* hexagonal MgB2: LDA elastic modulus C33 288.0 GPa, elastic modulus C44 81.86 GPa, VRH Poisson's ratio 0.181, speed of sound (longitudinal, polycrystalline) 11.04 km s⁻¹, polycrystalline transverse sound velocity 6.891 km s⁻¹, Θ_D (elastic) 1078 K [lab value: Poisson's ratio 0.183 (ceramic, resonant ultrasound spectroscopy), Debye temperature 1050 K (fitted between 20 and 50 K, from the heat capacity's T³ term, on a powder)]
* zircon-type LuVO4 (space group I41/amd): PBEsol elastic modulus C33 316.9 GPa, elastic modulus C44 46.49 GPa, VRH Poisson's ratio 0.334, speed of sound (longitudinal, polycrystalline) 5.903 km s⁻¹, polycrystalline transverse sound velocity 2.946 km s⁻¹, Θ_D (elastic) 421.8 K
* tetragonal AgAl3 (space group #123): PBEsol elastic modulus C33 167.3 GPa, elastic modulus C44 40.85 GPa, VRH Poisson's ratio 0.307, speed of sound (longitudinal, polycrystalline) 5.537 km s⁻¹, polycrystalline transverse sound velocity 2.923 km s⁻¹, Θ_D (elastic) 384.1 K
* tetragonal TiMoC (space group #109): r2SCAN elastic modulus C33 276.3 GPa, elastic modulus C44 97.11 GPa, ħω_p (directional average) 2.942 eV, Drude ħω_p (ab-plane component) 3.156 eV, c-axis Drude plasma frequency 2.458 eV, product of resistivity and electron mean free path, averaged over directions 14.54 10⁻¹⁶ Ω m²